Simulation summary

We ran r2SCAN+rVV10 on ordered CsSb0.5As0.5 in Imm2 and found that its cell volume per atom is 40.6 Å3/atom.

We ran DFT (r2SCAN) on Ca6N2Se3 in R-3c and found that its cell volume per atom is 21.8 Å3/atom.

When Tl3GdP2S8 in P21 is calculated with r2SCAN+rVV10, the cell volume per atom is 25.0 Å3/atom.

We ran DFT (r2SCAN) on BaPbTeO6 in P312 and found that its cell volume per atom is 16.7 Å3/atom.

We ran r2SCAN+rVV10 on HfTe in P4/nmm and found that its cell volume per atom is 24.7 Å3/atom.

We ran HSE06+D3(BJ) on HfSeTe in P-3m1 and found that its cell volume per atom is 25.9 Å3/atom.

When InNbTeO5(TeO3) in Pca21 is calculated with DFT (r2SCAN), the cell volume per atom is 13.4 Å3/atom. As measured, it has a volume of 13.19 Å³/atom (298 K, diffraction).

When Hf3Se2 in I4/mmm is calculated with DFT (r2SCAN), the cell volume per atom is 21.8 Å3/atom.

When KNa2POS3 in Cm (at 0.5 GPa) is calculated with DFT (r2SCAN), the cell volume per atom is 21.5 Å3/atom.

We ran DFT (r2SCAN) on gallium tantalate (GaTaO4) in Cmmm and found that its cell volume per atom is 10.9 Å3/atom.

We ran PET-OMat-S (machine-learned potential) on Fe7Mn in Pmmm and found that its cell volume per atom is 11.3 Å3/atom.

We ran DFT (r2SCAN) on silver(I) fluoride (AgF) in P63/mmc and found that its cell volume per atom is 14.2 Å3/atom. In experiments on AgF (Fm-3m), the volume is 14.89 Å³/atom (diffraction).

When PdRhTiSe4 in Cm is calculated with DFT (r2SCAN), the cell volume per atom is 19.4 Å3/atom.

We ran SevenNet-l3i5 (machine-learned potential) on Zr4GaSiC2 in P-6m2 and found that its cell volume per atom is 16.7 Å3/atom.

When BaMoN2 in P4/nmm is calculated with DFT-PBEsol, the cell volume per atom is 15.9 Å3/atom.

We ran DFT (r2SCAN) on ordered ZnSn0.5Si0.5As2 in I-4 and found that its cell volume per atom is 23.3 Å3/atom.

When ordered MgS0.25Se0.25Te0.5 in P3m1 is calculated with OFR2, the cell volume per atom is 28.1 Å3/atom.

We ran r2SCANh on ZrNbO4 in C2/m and found that its cell volume per atom is 13.9 Å3/atom.

When scandia (Sc2O3) in Pna21 is calculated with hybrid DFT (HSE06), the cell volume per atom is 12.3 Å3/atom. In the lab, Sc2O3 (Ia-3) shows a volume of 11.89 Å³/atom (296 K, diffraction).

When γ′-AlCo3 (+1.5% biaxial strain in the (001) plane) is calculated with EAM (force field), the cell volume per atom is 10.0 Å3/atom.

We ran SevenNet-l3i5 (machine-learned potential) on Ag3CuIn2 in Amm2 and found that its cell volume per atom is 18.6 Å3/atom.

When RbCo3O6 in C2/m is calculated with hybrid DFT (HSE06), the cell volume per atom is 13.6 Å3/atom.

We ran r2SCAN+rVV10 on InGaHfCl6 in P312 and found that its cell volume per atom is 30.5 Å3/atom.

We ran PET-OMAD-S (machine-learned potential) on Sc4In3S in Cmmm and found that its cell volume per atom is 22.6 Å3/atom.

We ran DFT-PBEsol on tungsten phosphide (WP) in P63/mmc (started as NiAs type) and found that its cell volume per atom is 14.2 Å3/atom. Experimentally, WP (Pnma) has a volume of 14.39 Å³/atom (diffraction).

We ran DFT-PBEsol on La3YAu4Ge4 in C2/m and found that its cell volume per atom is 22.5 Å3/atom.

We ran r2SCAN+D3(BJ)-ATM+SOC on ordered ZnS0.2Se0.8 in R3m and found that its cell volume per atom is 21.8 Å3/atom.

We ran DFT (r2SCAN) on Ti2RuB2 in P4/mbm and found that its cell volume per atom is 10.9 Å3/atom.

When bismuth antimonate (BiSbO4) in Cmc21 is calculated with DFT (r2SCAN), the cell volume per atom is 13.3 Å3/atom. When BiSbO4 (C2/c) is measured, the volume is 12.86 Å³/atom (293 K, diffraction).

When Y2SiO4S in Pbcm is calculated with DFT (r2SCAN), the cell volume per atom is 14.0 Å3/atom.

When Na3MnO4 in Pmn21 is calculated with r2SCAN+U, the cell volume per atom is 14.5 Å3/atom.

When KTlI2 in R3m is calculated with DFT (LDA), the cell volume per atom is 39.3 Å3/atom.